## LiCdInSe3 [#8]
DFT-PBEsol results
volume: 26.5 A^3/atom

## Ba8Sb5I [#82]
r²SCAN+rVV10 results
volume: 41.1 A^3/atom

## EuMgCd [P-62m]
DFT-r2SCAN results
volume: 28.2 A^3/atom

## CsTbMgTe3 [#63]
r²SCAN+rVV10 results
volume: 37.2 A^3/atom

## SrO3 [#41]
DFT-PBEsol results
volume: 14.1 A^3/atom

## CoCr2SnO6 [R3]
MACE-MPA-0 (machine-learned potential) results
volume: 11.0 A^3/atom

## Y2S3 [P-3m1]
DFT-PBEsol results
volume: 22.6 A^3/atom
observed: Y2S3 (P21/m): volume = 23.57 Å³/atom (293 K, diffraction)

## AgCdAlTe3 [#8]
r²SCAN+rVV10 results
volume: 31.7 A^3/atom

## C18H12CuS12 [#2], +1.5% equibiaxial strain in (010)
rVV10 results
volume: 12.9 A^3/atom
observed: unstrained C18H12CuS12 (P-1): volume = 12.90 Å³/atom (293 K, diffraction)

## Sr8HfTi7O24 [#107]
DFT-r2SCAN results
volume: 12.2 A^3/atom

## Hf2ZnGa [#38]
DFT-r2SCAN results
volume: 18.2 A^3/atom

## Sr2As [#139]
DFT-PBEsol results
volume: 31.6 A^3/atom